Simulation summary

When triclinic C20H14SSe in P-1 is calculated with r2SCAN+rVV10, the enthalpy of formation is 0.0 eV atom⁻¹.
We ran r2SCAN meta-GGA on AlV2O6 in P42/mnm and found that its enthalpy of formation is -2.7 eV atom⁻¹.
We ran r2SCAN meta-GGA on L12 ThIn3 and found that its enthalpy of formation is -0.5 eV atom⁻¹.
When tetragonal Mn2Sn3Si4 in I4/mmm is calculated with r2SCAN meta-GGA, the enthalpy of formation is 0.0 eV atom⁻¹.
When monoclinic CrPd6Au5 in P2/m is calculated with r2SCAN meta-GGA, the enthalpy of formation is -0.1 eV atom⁻¹.
When rhombohedral ZrNb2MoC4 in R-3m is calculated with DFT (PBEsol), the enthalpy of formation is -0.5 eV atom⁻¹.
We ran DFT (PBEsol) on hexagonal MoCo3 in P-6m2 and found that its enthalpy of formation is 0.2 eV atom⁻¹. In the lab, MoCo3 (P63/mmc) shows a formation enthalpy of -21.2 kJ/mol (298 K, solid-electrolyte emf data).
We ran r2SCAN+rVV10 on monoclinic NaInGe2Cl6 in C2/c and found that its enthalpy of formation is -1.2 eV atom⁻¹.
When tetragonal CdZnGaAl2 in I4mm is calculated with DFT-LDA (remark: doubtful: it includes the strain energy of another functional's geometry), the enthalpy of formation is 0.1 eV atom⁻¹.
We ran r2SCAN+rVV10 on the random-alloy phase of Ge0.75Ag0.25S in Pnma (remark: The cell didn't keep the structure that is given, since its atoms moved up to 1.5 Å from their sites and it was strained by 4%, so its values are those of a distorted form) and found that its enthalpy of formation is -0.2 eV atom⁻¹.
When monoclinic Lu2MgTaO5N in P21 is calculated with r2SCANh, the enthalpy of formation is -3.1 eV atom⁻¹.
We ran HSE06 hybrid DFT on Pd4AuZn5 in P4/mmm (remark: doubtful: it includes the strain energy of another functional's geometry) and found that its enthalpy of formation is -0.6 eV atom⁻¹.
We ran r2SCAN+rVV10 on rhombohedral CmH2I in R-3m and found that its enthalpy of formation is -1.0 eV atom⁻¹.
When trigonal Pd7Pt2 in P-31m is calculated with r2SCAN meta-GGA, the enthalpy of formation is 0.0 eV atom⁻¹.
When orthorhombic zinc hydroxyfluoride in Pnma is calculated with r2SCAN meta-GGA, the enthalpy of formation is -1.8 eV atom⁻¹.
When orthorhombic CaCuAl4 in Cmcm is calculated with r2SCAN meta-GGA, the enthalpy of formation is -0.3 eV atom⁻¹.
We ran r2SCAN+rVV10 on tetragonal NaBaSeF in P4/nmm and found that its enthalpy of formation is -2.7 eV atom⁻¹.
When orthorhombic Mo4Rh2CoNi in Pmm2 (m/n superlattice, m = 1, n = 1) is calculated with rSCAN (remark: doubtful: it includes the strain energy of another functional's geometry), the enthalpy of formation is 0.0 eV atom⁻¹.
When La2Au2Sn in P4/mbm is calculated with r2SCAN meta-GGA, the enthalpy of formation is -0.9 eV atom⁻¹.
When monoclinic Zn12As7Te2 in C2/m is calculated with r2SCAN meta-GGA, the enthalpy of formation is -0.3 eV atom⁻¹.
We ran r2SCAN+rVV10 on orthorhombic indium(I) selenide in Pnnm and found that its enthalpy of formation is -0.3 eV atom⁻¹.
We ran SevenNet-0 (machine-learned potential) on trigonal Sc3Sb2Te in P-3m1 and found that its enthalpy of formation is -1.1 eV atom⁻¹.
When triclinic Ag2Cd2GaAlTe3Se3 in P1 is calculated with r2SCAN meta-GGA, the enthalpy of formation is -0.5 eV atom⁻¹.
We ran r2SCAN+U on the random-alloy phase of Ni0.7Mg0.3Au2F8 in P21/c and found that its enthalpy of formation is -1.6 eV atom⁻¹.
When tetragonal FeCo4In5 in P4/mmm is calculated with r2SCAN+rVV10 (remark: doubtful: it includes the strain energy of another functional's geometry), the enthalpy of formation is 0.2 eV atom⁻¹.
When BaPt in P63/mmc is calculated with DFT (PBEsol), the enthalpy of formation is -0.7 eV atom⁻¹.
When tetragonal SrCu2SiS4 in I-42m is calculated with r2SCAN meta-GGA, the enthalpy of formation is -1.0 eV atom⁻¹.
We ran r2SCAN meta-GGA on cubic BaTaS3 in Pm-3m and found that its enthalpy of formation is -1.7 eV atom⁻¹.
We ran r2SCAN+D4 on orthorhombic Ag(C5H5N)(SCN) in P212121 and found that its enthalpy of formation is 0.1 eV atom⁻¹.
When rhombohedral MgLa2HfO6 in R-3 is calculated with SevenNet-l3i5 (machine-learned potential), the enthalpy of formation is -3.4 eV atom⁻¹.
When cubic Li7MgCu4Ge4 in P-43m is calculated with r2SCAN+rVV10, the enthalpy of formation is -0.3 eV atom⁻¹.
We ran BEEF-vdW on monoclinic KLiMg3O4 in Cm and found that its enthalpy of formation is -2.4 eV atom⁻¹.